First-principles data

Na<sub>2</sub>Ni<sub>2</sub>TiS<sub>4</sub> in C2/m; r2SCAN meta-GGA; formation energy: -1.09 eV/atom
Sr<sub>2</sub>CaMgCu<sub>4</sub>Sb<sub>4</sub> in C2/m; r2SCAN meta-GGA; formation energy: -0.66 eV/atom
Na<sub>2</sub>NbI<sub>6</sub> in R-3; r2SCAN+rVV10; formation energy: -0.94 eV/atom
TiSe2 in P63/mmc; PET-MAD-S 1.6 (machine-learned potential) (remark: doubtful: it includes the strain energy of another functional's geometry); formation energy: -1.17 eV/atom
Rb<sub>2</sub>NaPdF<sub>6</sub> in I4/mmm; r2SCAN meta-GGA; formation energy: -2.49 eV/atom
Cu2IBr in I-42d; r2SCAN+rVV10; formation energy: -0.23 eV/atom
Ni<sub>2</sub>Mn<sub>8</sub>N<sub>9</sub> in Cmmm; r2SCAN meta-GGA; formation energy: -0.46 eV/atom
Sc2Fe in P-1; r2SCAN meta-GGA; formation energy: 0.03 eV/atom
Na<sub>4</sub>AgI<sub>5</sub> in Immm; HSE06 hybrid DFT; formation energy: -1.25 eV/atom
V<sub>2</sub>Ru<sub>3</sub>Ir<sub>3</sub> in R-3m, (2+2) SL; GGA-PBEsol; formation energy: -0.30 eV/atom
rocksalt thorium monophosphide; r2SCAN meta-GGA; formation energy: -1.74 eV/atom [experiment: formation enthalpy -83.2 kcal/mol (single crystal, 298 K)]
rhombohedral LaFeO3 in R-3c; DFT-LDA (remark: doubtful: it includes the strain energy of another functional's geometry); formation energy: -2.65 eV/atom [experiment: LaFeO3 (Pnma): formation enthalpy -1374 kJ/mol (298 K)]
Sc<sub>3</sub>Al in P6<sub>3</sub>/mmc; r2SCAN meta-GGA; formation energy: -0.29 eV/atom
Cu<sub>2</sub>ZrTe<sub>2</sub>S in C2/m; r2SCAN meta-GGA; formation energy: -0.73 eV/atom
Ba<sub>3</sub>Mg<sub>2</sub>Zn in P4/mmm; r2SCAN meta-GGA; formation energy: -0.08 eV/atom
AlHfVO6 in P212121; r2SCAN meta-GGA; formation energy: -3.10 eV/atom